Laboratory data

BaVS3 (P63/mmc, Z = 2, diffraction) was studied experimentally, and its unit cell volume equals 219.7 Å³.